Values from experiment

Measurements on K3BiTe3 (P213, Z = 4, diffraction) yield a cell volume of 1115 Å³.
Measurements on Li3N (alpha, hexagonal, P6/mmm, Z = 1, 300 K, powder XRD) yield a cell volume of 44.7 Å³.
By experiment, one obtains for Dy3GaFeSe7 (P63, Z = 2, 293 K, diffraction) a cell volume of 553.6 Å³.
Measurements on MgP4 (P21/c, 10 atoms per cell, diffraction) yield a cell volume of 194.6 Å³.